Task: estimate the DFT-r2SCAN result for HfZr8 (space group P6/mmm).
Answer: computed band gap 0.00 eV

Q: What does DFT-HSE06 give for K2LiAgBr2Cl2 (space group Pmm2)?
A: The computed band gap is 3.69 eV.

Q: What does DFT-HSE06 give for Mo2SbAs3Te4 (space group P3m1)?
A: The computed band gap is 0.78 eV.

Task: estimate the DFT-HSE06 result for Y4RhCl5 (space group C2/m).
Answer: computed band gap 0.00 eV

Q: What does DFT-HSE06 give for Ca7PbO8 (space group Fm-3m)?
A: The computed band gap is 3.88 eV.

Task: estimate the DFT-r2SCAN result for Ag3ZnIn (space group P2_13).
Answer: computed band gap 0.00 eV

Task: estimate the DFT-PBEsol result for CaFe2SiP (space group I4mm).
Answer: computed band gap 0.00 eV

Task: estimate the GW (G₀W₀@r²SCAN) result for GeBiTe2Se (space group C2).
Answer: computed band gap 0.88 eV

Q: What does DFT-HSE06 give for RbNbS2 (space group P63/mmc)?
A: The computed band gap is 1.24 eV.

Q: What does DFT-HSE06 give for Ba3Lu2Se6 (space group I4/mmm)?
A: The computed band gap is 2.00 eV.

Task: estimate the r²SCANh result for CuFeS2 (space group I-42d).
Answer: computed band gap 1.32 eV
When it is measured, the band gap is 0.53 eV.

Task: estimate the evGW0@r²SCAN result for CO2 (space group R-3c).
Answer: computed band gap 10.93 eV

Task: estimate the DFT-HSE06 result for VSi2O6 (space group C2/c).
Answer: computed band gap 2.97 eV

Task: estimate the DFT-HSE06 result for the (0001) surface of Sr2PtSn6 (space group P-3m1) (18.0 Å film).
Answer: computed band gap 0.00 eV

Q: What does DFT-HSE06 give for KAgMgS2 (space group P2/c)?
A: The computed band gap is 3.18 eV.

Task: estimate the DFT-HSE06 result for FrRb4I5 (space group R-3m).
Answer: computed band gap 4.78 eV